GGA-PBEsol gives Cu3AgIn in Cm (at 5 GPa) a softest optical mode frequency at q = 0 (negative if unstable) of 102.9 1/cm.
r²SCAN gives BAl3P3Sb in No. 38 a mean atomic volume of 20.1 Å^3/atom.
a dielectric-dependent hybrid + spin-orbit coupling predicts that the PbTiO3/BaxSr1−xTiO3 (x = 0.5) interface (substrate: K0.5Na0.5TaO3(001)) has a barrier height for holes going from PbTiO3 to Ba0.5Sr0.5TiO3 of 0.805 eV, a calculated band gap of PbTiO3 of 2.47 eV and a calculated band gap of Ba0.5Sr0.5TiO3 of 3.29 eV.
r2SCAN+rVV10 predicts that C8H4Cu3N7 in No. 15 has a Pugh ratio (K/G) of 2.62, a longitudinal sound velocity v_L of 5.48 km/s, a shear wave velocity of 2.76 km/s, an average sound speed v_avg of 3.09 km/s, a Θ_D of 416 K and a minimum lattice thermal conductivity of 1.2 W m-1 K-1.
Measurements on Ag3CuS2 (I41/amd) find a band gap of 1.05 eV (jalpaite, 298 K, direct). PBE0 gives Ag3CuS2 in I41/amd (on the r2SCAN structure) a calculated smallest valence-to-conduction band separation at the same k-point of 1.60 eV.
r2SCAN+rVV10 with HSE06 band edges predicts that As vacancy in Li2Ba2SbAs in P-6m2 (in the growth that favours it most) has an E_form (E_F at midgap) of 0.42 eV.
r²SCAN gives NpRb4F10 in No. 87 an energy above the ground-state hull of 6 meV atom⁻¹, an atomisation energy per atom of 4.19 eV per atom, a crystallographic density D_x of 4.20 g/cm^3 and a formation energy E_f calculated with spin–orbit coupling (SOC) of -3.131 eV per atom.
r²SCAN gives PtCuCaO4 in No. 15 an energy above the ground-state hull of 51 meV atom⁻¹, an atomisation energy per atom of 4.74 eV per atom, a crystallographic density D_x of 7.28 g/cm^3 and a formation energy E_f calculated with spin–orbit coupling (SOC) of -1.462 eV per atom.
r2SCAN+U shifted to the HSE06 gap predicts that NbUPbO6 in No. 163 has a n_∞ of 2.17, an optical dielectric constant of 4.70, a refractive index n (λ = 589 nm) of 2.24, a double refraction at long wavelengths of 0.154, a birefringence Δn at 589 nm of 0.166 and an Abbe's number of 23.
PBE0 gives interstitial O next to interstitial O in cubic Y2O3 in Ia-3 (remark: O_i–O_i(-4) is lower with its parts further apart) a charge-state transition level (4-/2-) referenced to the VBM of 3.26 eV.
r2SCAN+D3(BJ) predicts that AlGaO3 in No. 160 (at 2 GPa) has a softest optical mode frequency at q = 0 (negative if unstable) of 149.9 1/cm, a directionally averaged lattice thermal conductivity κ_L at room temperature of 6.789 W m-1 K-1, a lattice thermal conductivity κ_⊥ (normal to c) at room temperature of 6.447 W m-1 K-1, a c-axis lattice thermal conductivity at room temperature of 7.472 W m-1 K-1 and a κ_l,avg (300 K, no isotope scattering) of 6.810 W m-1 K-1.
PBEsol+DMFT predicts that Co_Zn in ZnBa2O3 in No. 15 (1 in every 4 substituted) has a maximum long-time d-shell magnetic moment in the paramagnetic phase of 2.835 μ_B and a maximum instantaneous local moment of a d shell of 2.868 μ_B.
r2SCAN + spin-orbit coupling gives Ba2CuZnO2Se2 in P3m1 a μ₀M_spin of 0.05 T.
r²SCAN gives K2InCl5·H2O in No. 62 (remark: has imaginary modes; without LO-TO splitting) a highest-frequency Γ mode without LO–TO splitting of 3474 1/cm.
Experimentally, InCoLa3S7 (P63) has a = 10.131, c = 6.276 Å (173 K, diffraction). GGA-PBEsol gives InCoLa3S7 in No. 173 (antiferromagnetic order between adjacent (0001) planes) an a-axis length of 9.921 Å, a c of 6.265 Å, a crystallographic density D_x of 5.068 g/cm^3 and an average nearest-neighbour interatomic distance of 2.504 Å.
r2SCAN shifted to the HSE06 gap gives kalininite (Cr2ZnS4) a linear absorption coefficient (direct transitions, 589 nm) of 0.31 per μm and a maximum theoretical PV efficiency for a 0.5-micrometer-thick absorber (direct absorption only) of 12.8 %.